First-principles data

Q: What does r2SCAN give for LaNi2Zn10 [Fmmm] (remark: metallic, and in good metals electrons carry most of the heat)?
A: The Pugh's ratio B/G is 2.31, the speed of sound (longitudinal) is 4.45 km s⁻¹, the speed of sound (transverse waves) is 2.33 km s⁻¹, the average sound speed v_avg is 2.61 km s⁻¹, the θ_Debye is 315 K and the theoretical minimum κ_L is 0.83 W/m-K.

Task: estimate the PBEsol result for TaW3Mo3Al [R3].
Answer: bulk modulus B_0 257 GPa

Q: What does r2SCAN+rVV10 give for I-42d CuAlTe2 (001)/I-42d CdSnAs2 (100), fit 2 (remark: not checked against measurements)?
A: The barrier height for holes going from CuAlTe2 to CdSnAs2 is 0.55 eV and the barrier height for electrons going from CdSnAs2 to CuAlTe2 is 2.11 eV.

Task: estimate the r2SCAN with HSE06 band edges result for antisite beryllium on the copper sublattice in stannite SnBeCu2S4.
Answer: charge-state transition level (1+/0) referenced to the VBM 1.13 eV and charge-state transition level (1+/0) under the CBM 0.03 eV

Q: What does optB88-vdW give for MgZn2O3 [Cmc21]?
A: The calculated band gap E_g is 1.79 eV.
As measured, MgZn2O3 (alloy, P63mc) has a band gap of 3.99 eV (film, optical transmission).

Q: What does r2SCAN give for RuRb2O4 [Pnma]?
A: The calculated density is 4.01 g/cm3, the energy relative to competing phases is -60 meV atom⁻¹ and the cohesion energy is 4.21 eV atom⁻¹.

Q: What does PBEsol give for SnSrS2 [Cm] (remark: without LO-TO splitting)?
A: The maximum zone-center phonon frequency (no LO-TO splitting) is 226 cm⁻¹.

Q: What does r2SCAN give for Y8TiB12CO2 [P-3m1]?
A: The bulk modulus B_0 is 170 GPa.

Task: estimate the r2SCAN result for In9Sr3Ge2 [Immm].
Answer: Sr 4d contribution to N(E_F) in states per eV per Sr atom 0.28, In 5s contribution to N(E_F) in states per eV per In atom 0.079, In 5p contribution to N(E_F) in states per eV per In atom 0.24, Ge 4s contribution to N(E_F) in states per eV per Ge atom 0.050 and Ge 4p contribution to N(E_F) in states per eV per Ge atom 0.35

Task: estimate the r2SCAN result for Sn2Al3CuY3 [P-62m].
Answer: L* 79, color coordinate a* 1, yellowness (b*) 2 and C*_ab 2

Q: What does r2SCAN give for Pd4Mg2Sc3 [P-3m1]?
A: The spectral position of the reflectivity minimum is 410 nm and the dip reflectance is 39 %.

Task: estimate the HSE06 result for ErPaV2O8 [I-4] (remark: 4f levels left out).
Answer: calculated direct band gap 2.35 eV and calculated band gap including spin-orbit coupling 2.22 eV